First-principles data

formula & functional & average static dielectric constant & average polar optical phonon (POP) energy [meV] & average phonon energy ⟨ħω⟩ [meV] & measured \\
\hline
corundum-type Ga$_{2}$O$_{3}$ & r2SCAN & 13.6 & 80 & 49 & Ga2O3 (alpha, corundum, R-3c): static permittivity = 12.14 (film, in the basal plane, 300 K, infrared ellipsometry with LST relation) \\